Values from experiment

formula, source, volume of the conventional unit cell [Å³]
"NiH12Cl2O6 (C2/m, 42 atoms per cell, 100 K, diffraction)", measured, 400
"C8H16Ag2N8Pt (P-1, Z = 1, 90 K, diffraction)", measured, 376
"CoFe2O4 (spinel, Fd-3m, Z = 8, powder, fine-grained, crystallites about 60 nm)", measured, 591
"U3Si (δ', Cu3Au type, Pm-3m, Z = 1, phase stable above 765 C)", measured, 82
"TaN (cubic, Fm-3m, Z = 4)", measured, 81
"ZnH10C5N2O8 (P-1, Z = 2, 293 K, diffraction)", measured, 497
"RhF3 (P321, 12 atoms per cell, diffraction)", measured, 140
"C7H15ClN2O4 (P1, 58 atoms per cell, 293 K, diffraction)", measured, 500